Simulation summary

| Crystal | Symmetry | Case | Method | Remark | Result | observed |
|---|---|---|---|---|---|---|
| CdSnSbP | I212121 | - | r²SCAN+rVV10 | - | bulk modulus 53 GPa | - |
| tetragonal Ca7Ni4Sn13 | P4/m | - | DFT-r2SCAN | - | plasma frequency 2.64 eV; rms Fermi velocity 3.77 ×10⁵ m/s; resistivity times mean free path 28.9 ×10⁻¹⁶ Ω m²; lowest plasma frequency 1.97 eV; highest plasma frequency 3.62 eV; resistivity times mean free path along best axis 16.3 ×10⁻¹⁶ Ω m² | - |
| BaYAgS3 | Cmcm | at 600 K | DFT-r2SCAN | - | lattice thermal conductivity (a) 1.4 W/(m K); lattice thermal conductivity (b) 0.67 W/(m K); lattice thermal conductivity (c) 0.84 W/(m K) | - |
| monoclinic CrTe4TiV | Cm | - | DFT-HSE06 | - | theoretical least direct gap 0.38 eV | - |
| monoclinic AlBa5 | C2/m | - | DFT-r2SCAN | metallic, and in good metals electrons carry most of the heat | bulk over shear modulus 1.44; longitudinal sound speed 2.35 km/s; transverse sound speed 1.41 km/s; mean sound speed 1.56 km/s; Debye temperature 121 K; minimum lattice thermal conductivity 0.20 W/(m K) | - |
| V2AlC in contact with c-BN (001) | - | - | r²SCAN with HSE06 band edges | this method failed its lab check | electron barrier 2.90 eV; hole barrier 2.88 eV | - |
| orthorhombic BaO15V10 | Cmce | - | r²SCAN+U | the magnetic order is undecided | largest atomic moment 1.75 μB; magnetisation 0.00 T; lead of parallel spins over the best other order -58 meV per magnetic atom | - |
| Pt0.933Ag0.067S | P42/mmc | disordered solid solution | DFT-r2SCAN | - | mean nearest neighbour distances (Pt–S) 2.32 Å; mean nearest neighbour distances (Ag–S) 2.45 Å | - |
| orthorhombic dibismuth triselenide | Pnma | - | HSE06 + SOC | - | undoped conductivity over relaxation time (a, 600 K) 0.00043 ×10¹⁸ per Ω m s; undoped conductivity over relaxation time (a, 900 K) 0.016 ×10¹⁸ per Ω m s; undoped conductivity over relaxation time (b, 600 K) 0.00087 ×10¹⁸ per Ω m s; undoped conductivity over relaxation time (b, 900 K) 0.036 ×10¹⁸ per Ω m s; undoped conductivity over relaxation time (c, 600 K) 0.00084 ×10¹⁸ per Ω m s; undoped conductivity over relaxation time (c, 900 K) 0.031 ×10¹⁸ per Ω m s | - |
| monoclinic CaF10Te2 | C2/c | - | r²SCAN+rVV10 | - | volume 13.6 Å³/atom | - |
| tetragonal GeRh8 | I4/mmm | +3% biaxial strain in the (110) plane | DFT-r2SCAN | doubtful | energy relative to the unstrained cell 15.35 meV/atom | - |
| orthorhombic Ru2Sn2Zn3 | Pnma | - | r²SCAN+rVV10 | - | volume 16.5 Å³/atom | volume = 16.77 Å³/atom (293 K, diffraction) |